DFT results

- monoclinic CuF2 (P2_1/c): BEEF-vdW unit cell dimension a 3.523 Å, unit-cell edge length b 4.648 Å, c-axis length 5.409 Å, lattice parameter β 119.25 deg [measured: a = 3.294, b = 4.568, c = 5.358 Å (4.2 K, neutron powder diffraction, on the paper's own axes)]
- Cu3Se2 (R32), +1.2% biaxial strain in the (0001) plane: DFT (r2SCAN) unit cell dimension a 6.337 Å, c-axis length 7.309 Å, mass density 6.832 g/cm3, mean distance to the closest neighbouring atom 2.478 Å, minimum first-shell distance around Se 2.478 Å, longest Se–X distance (X = first-shell neighbor) 2.501 Å [measured: unstrained Cu3Se2 (umangite, P-421m): density = 6.604 g/cm³ (X-ray density)]